First-principles data

## tetragonal BaMnGa2Ge in P4/mmm
DFT (r2SCAN) results
Neel temperature: 971 K
mean field temperature: 1320 K
Curie Weiss temperature: -1070 K
magnon bandwidth: 376 meV

## monoclinic NiFeCl5 in C2/c
r2SCAN+U+rVV10 results
site moments (Ni): -1.65 μB
site moments (Fe): 3.89 μB

## tetragonal Pb2MgSeTe2 in I4/mmm
DFT-LDA results
energy of formation: -0.53 eV per atom

## Fe3NiAs4 in Pm
DFT (r2SCAN) results
states at the Fermi level: 0.23 per eV per atom

## tetragonal La2MgPd4Sb3 in P-4m2
DFT (r2SCAN) results
reflectance (450 nm): 42 %
reflectance (550 nm): 44 %
reflectance (633 nm): 45 %
reflectance (650 nm): 45 %

## orthorhombic MgGa2GeN4 in Amm2
mTASK results
calculated band gap: 1.31 eV

## cubic YPt3(100)/cubic BaZrO3(100)
r2SCAN+rVV10 results
shortest distance across: 2.62 Å
interface dipole: 0.931 eV

## Cu4O3 in I41/amd, C substituting for O (site 1 of 2), 1 in 12
hybrid DFT (HSE06) results
density of states within about 0.4 eV of the Fermi level: 0.025 states/eV per atom
spin polarisation near the Fermi level: -43.46 %
net spin moment of the cell: 4 μB
largest spin moment on one atom: 0.717 μB

## La3AlS in Pm-3m
hybrid DFT (HSE06) results
volume: 32.8 Å³ per atom

## orthorhombic B in Pnnm
GW (G₀W₀@r2SCAN) results
calculated least direct gap: 2.37 eV
quasiparticle weight at valence top: 0.79
quasiparticle weight at conduction bottom: 0.80
observed: band gap = 2.1 eV (near-infrared and optical absorption edge)

## Ca3CoC4 in C2/m
DFT (r2SCAN) results
energy of formation: -0.15 eV per atom

## La6CO3N2 in C2/m
DFT (r2SCAN) results
remark: metallic, and in good metals electrons carry most of the heat
bulk over shear modulus: 1.90
longitudinal sound speed: 5.52 km/s
transverse sound speed: 3.07 km/s
mean sound speed: 3.42 km/s
Debye temperature: 387 K
minimum lattice thermal conductivity: 0.94 W/(m K)

## tetragonal CoGeTeO6 in P42nm, gap: HSE06, wavelength: 589, thickness: 500
r2SCAN+U with independent particles and HSE06's gap, where absorption reaches 1 per μm results
remark: 1.07 eV above the gap
photon energy at which absorption reaches 1 per μm: 2.81 eV

## tetragonal LaFeGeN in P4/nmm
DFT (r2SCAN) results
reflectance (450 nm): 35 %
reflectance (550 nm): 35 %
reflectance (633 nm): 39 %
reflectance (650 nm): 38 %

## trigonal BaHf(PO4)2 in P-3m1, V(O) defect, Wyckoff 2d, x = 1/3, y = 2/3, z = 0.06
r2SCAN with HSE06 band edges results
remark: further charges may be stable; The perfect crystal gains by a distortion that a defect or a carrier set off in another calculation, so it is probably unstable at 0 K, and these numbers are for the undistorted form; From another starting structure this defect rearranged the whole cell, so a lower form exists, its energies are upper limits, and its levels may be wrong
transition level above valence band (+2/+1): 2.12 eV
transition level below conduction band (+2/+1): 4.14 eV
transition level above valence band (+1/0): 2.76 eV
transition level below conduction band (+1/0): 3.50 eV

## MgTiSn(PO4)3 in R3c
r2SCAN+U results
energy of formation: -2.63 eV per atom

## orthorhombic Y2Ni2Sn in Immm
G₀W₀@r2SCAN results
lifetime of electrons at 2 eV by G0W0: 4.3 fs
inelastic mean free path of electrons at 2 eV by G0W0: 1.8 nm
inelastic mean free path of electrons at 5 eV by G0W0: 0.53 nm
lifetime of holes at 2 eV by G0W0: 4.1 fs
inelastic mean free path of holes at 2 eV by G0W0: 0.5 nm

## monoclinic Li2SnSe3 in Cc, Al(Sn) defect, defect formation energy minimized over growth conditions
r2SCAN+rVV10 with HSE06 band edges results
formation energy with Fermi level in mid gap: 0.58 eV

## LaCuBN in P4/nmm
DFT (r2SCAN) results
states at the Fermi level: 0.42 per eV per atom

## GdAlO3 perovskite in Pnma
DFT (r2SCAN) results
hole mass (along a): 2.6 m_e
hole mass (along c): 3.2 m_e
hole mass (along b): 3.5 m_e

## BaCa2Ti2H14 in I4/mmm
DFT (r2SCAN) results
density: 2.96 g/cm³
energy above competing phases: -93 meV/atom
cohesive energy: 3.12 eV/atom

## Sr2AuGa in P21/m
DFT (r2SCAN) results
shear modulus: 13.1 GPa
Young's modulus: 35.0 GPa
Poisson ratio: 0.34
density: 6.03 g/cm³
hydrostatic bulk modulus: 35.7 GPa
universal anisotropy index: 0.35

## MgCu2-type ScNi2(100)/cubic TaN(100)
r2SCAN+rVV10 results
work of separation: 3.10 J/m²
shortest distance across: 1.85 Å
contact potential: 0.70 eV

## FeB2 in P63/mmc, double counting: fixed, bands: pbesol, kelvin: 600
PBEsol+DMFT at 600 K with a fixed double counting, paramagnetic results
paramagnet's gap by DMFT: 0.0 eV
mass enhancement by DMFT: 1.39
electronic heat capacity coefficient γ by DMFT, per formula unit: 3.9 mJ/(mol K²)
paramagnet's largest lasting local moment along one axis by DMFT: 0.26 μB
largest instantaneous local moment along one axis by DMFT: 1.71 μB